Computed values

According to r2SCAN, V₂SnSb₃ (No. 63) has a volumetric mass density of 7.73 g/cm3, an atomization energy per atom of 3.49 eV/atom and a density of states at the Fermi level of 0.42 per eV per atom.
At the LAK level, sphalerite ZnTe (-1% biaxial strain in the (001) plane) shows a calculated bandgap energy of 1.80 eV. As measured, unstrained ZnTe (cubic, F-43m) has a band gap of 2.2 eV (298 K).
At the PBEsol+D3(BJ) level, zinc-blende AlAs (F-43m) shows an E_f of -0.36 eV/atom. In experiments on it, the formation enthalpy is -116.3 kJ/mol (cubic, 298 K).
At the rev-vdW-DF2 level, rock-salt CaTe (No. 225) shows a bulk modulus B of 39 GPa. When it is measured, the bulk modulus is 41.8 GPa (rocksalt).
According to PET-OMAD-S+D3(BJ) (machine-learned potential), a 2D sheet of WSSe (No. 160) (4 layers) has a cleaving energy of 0.99 J m-2.
According to r2SCAN, C15 ZrZn₂ has a cell volume per atom of 16.6 A^3/atom. In experiments on it, the volume is 16.86 Å³/atom (diffraction).
At the PBEsol+DMFT at 600 K level, LaMn₃Rh₄O₁₂ (No. 204) shows a minimum of the magnetic-ion character at the VBM and at the CBM (DMFT, 0 if gapless or if the gap is set by a wide band) of 4 % and a mean long-time local moment on manganese in dynamical mean-field theory of 4.0 μ_B.
According to r2SCAN, MgV₂B₅ (No. 166) has a volumetric mass density of 4.22 g/cm3, a decomposition energy ΔEd (compound minus competing phases) of 32 meV per atom, an atomization energy per atom of 5.85 eV/atom and a density of states at the Fermi level of 0.36 per eV per atom.
At the PET-OMAD-S (machine-learned potential) level, D022 VAl₃ shows a C44 of 90.75 GPa, a Poisson's ratio (Voigt–Reuss–Hill average) of 0.187, a longitudinal wave velocity of the polycrystalline aggregate of 7.881 km/s, an isotropic aggregate VS of 4.892 km/s and a θD^el of 660.1 K.
At the PBE level, PdNiSi4 (P4/mmm) shows an E_f of -0.26 eV/atom.
At the r2SCAN level, Sn2PS (P4/mmm) shows a calculated bandgap energy of 0.00 eV.
At the PBEsol level, ordered Na₀.₇₅Li₀.₂₅F (No. 221) shows a shear modulus (VRH average) of 35.07 GPa, a Young's modulus (Voigt–Reuss–Hill average) of 86.39 GPa, a Γ-point frequency of the computational cell's topmost phonon branch of 336.8 cm⁻¹, a Poisson's ratio (Voigt–Reuss–Hill average) of 0.232, a longitudinal wave velocity of the polycrystalline aggregate of 6.056 km/s and an isotropic aggregate VS of 3.578 km/s.
According to r2SCAN, ZrTiO4 (P2/c) has a volumetric mass density of 5.30 g/cm3, a decomposition energy ΔEd (compound minus competing phases) of 5 meV per atom and an atomization energy per atom of 7.15 eV/atom. In the lab, ZrTiO4 (orthorhombic, Pbcn) shows a density of 5.15 g/cm³ (theoretical density from unit cell).
According to r2SCAN, Hf₃In (No. 160) has a volumetric mass density of 12.05 g/cm3, a decomposition energy ΔEd (compound minus competing phases) of 105 meV per atom, an atomization energy per atom of 5.45 eV/atom and a density of states at the Fermi level of 0.74 per eV per atom.
According to r2SCAN, Cs5MnO4 (P-1) has a volumetric mass density of 4.68 g/cm3 and an atomization energy per atom of 3.24 eV/atom.
According to r2SCAN+rVV10, Ba₃BiN (No. 221) has an E_f of -1.02 eV/atom.
At the r2SCAN level, LiInO2 (I41/amd) shows an E_f of -1.95 eV/atom.
According to PBEsol, ZrS₂ (No. 14) has a calculated bandgap energy of 0.48 eV. Experiment gives ZrS2 (1T octahedral layered, P-3m1) a band gap of 1.68 eV.
At the PBEsol level, TiNbC₂ (No. 141) shows a min. optical phonon freq. at Γ (imag. as negative) of 239.1 cm⁻¹, a phonon-induced electrical resistivity parallel to the basal plane at 300 K of 14.32 μΩ-cm, a c-axis electron-phonon resistivity at 300 K of 25.69 μΩ-cm, a dimensionless electron–phonon coupling λel-ph of 0.459 and an electron mean free path at 300 K of 7.166 nm.
At the AM05 level, zinc-blende ZnS (No. 216) (at 12 GPa) shows a hole effective mass (harmonic mean over directions) of 0.371 m₀. Experimentally, ZnS (zincblende, F-43m) at ambient pressure has a hole mass of 0.59 m_e (300 K).
According to PBE, NiRu2Al (F-43m) has a density of states within about 0.2 eV of the Fermi energy of 1.198 states/eV per atom and an average electron speed at the Fermi level of 1.618 10⁵ m/s.
At the HSE06@PBE level, AlBN₂ (No. 8) (+0.5% biaxial strain in the (001) plane) shows a calculated Eg (direct) of 4.784 eV.
According to r2SCAN+rVV10, Pb₃Cu₂Si₂S₈ (No. 5) has a conduction-band effective mass of 0.72 m₀.
According to r2SCAN, ordered Hf₀.₅Ti₀.₅C (No. 123) has a min. optical phonon freq. at Γ (imag. as negative) of 219.2 cm⁻¹.
At the PBEsol level, GaBPSb (P3m1) (+1.5% biaxial strain in the (0001) plane) (remark: doubtful) shows a ⟨σ∥⟩ (tension positive) of 3.177 GPa.
According to r2SCAN, MoCoB (P-62m) has a shear modulus G of 165.1 GPa and an elastic modulus (E) of 418 GPa.
According to PBEsol, SnO₂ (No. 60) (on the lattice of TiO2) has a calculated bandgap energy of 2.74 eV. In the lab, SnO2 (Pbcn) shows a band gap of 3.74 eV (film, optical transmission).
At the vdW-DF-cx level, orthorhombic SnSe (No. 62) shows a net magnetization of 0.00 μ_B/atom.
According to r2SCAN, RaHfS₃ (No. 140) has a high-frequency dielectric constant of 7.71, a lowest optical phonon frequency at Γ of 37 cm⁻¹, a frequency of the highest optical mode at the Γ point (LO–TO splitting included) of 444 cm⁻¹ and an average frequency of the IR-active modes of 82 cm⁻¹.
At the PBEsol level, Ta₂RuCu (No. 139) shows a C13 of 192.5 GPa, a C33 of 346.8 GPa, a C44 of 111.4 GPa, a direction-averaged Drude plasma frequency of 5.722 eV, a basal-plane Drude plasma energy ħω_p of 5.817 eV and a c-axis Drude plasma frequency of 5.527 eV.
According to PBE+D3(BJ), a 2D sheet of SbVN₂Cl₂ (No. 160) (2 layers) has a cleaving energy of 0.30 J m-2.
At the RPBE level, NbC (No. 63) shows a cell volume per atom of 12.6 A^3/atom. In the lab, NbC (Fm-3m) shows a volume of 11.16 Å³/atom (diffraction).